Calculated properties

Within r2SCAN+U, PuBiCaO6 [P-31c, no. 163] is found to have a cell volume per atom of 15.2 Å³/atom.

As2Po2Te [R-3m] was studied in r2SCAN+rVV10, where its cell volume per atom equals 29.4 Å³/atom.

Y2Zr2Se3S3 [Pm] was studied in PBEsol, where its cell volume per atom equals 24.5 Å³/atom.

Hg3TeO6 [Ia-3] was studied in r²SCAN, where its cell volume per atom equals 15.7 Å³/atom. As measured, it has a volume of 14.97 Å³/atom (diffraction).

Rb2SnAs2 [Ibam] was studied in r²SCAN, where its cell volume per atom equals 36.9 Å³/atom. When it is measured, the volume is 36.15 Å³/atom (diffraction).

PuCdBa2O6 [P21/c, no. 14] was studied in r²SCAN, where its cell volume per atom equals 15.8 Å³/atom.

monoclinic Cu2SiS3 [Cc] (-1.5% biaxial strain in the (001) plane) was studied in PBEsol, where its cell volume per atom equals 16.7 Å³/atom.

Within r²SCAN, Zn6Ti [R-3m, no. 166] is found to have a cell volume per atom of 15.1 Å³/atom.

Within r2SCAN+rVV10, ScAgLi2Br6 [R3, no. 146] is found to have a cell volume per atom of 24.8 Å³/atom.

Rb3KSr3BiC4O12SF3 [Pmm2, no. 25] was studied in rev-vdW-DF2, where its cell volume per atom equals 17.2 Å³/atom.

Within r²SCAN, Ti3Cu4O8 [R-3m, no. 166] is found to have a cell volume per atom of 11.7 Å³/atom.

Within r²SCAN, GaRuMg [I4mm, no. 107] is found to have a cell volume per atom of 15.3 Å³/atom.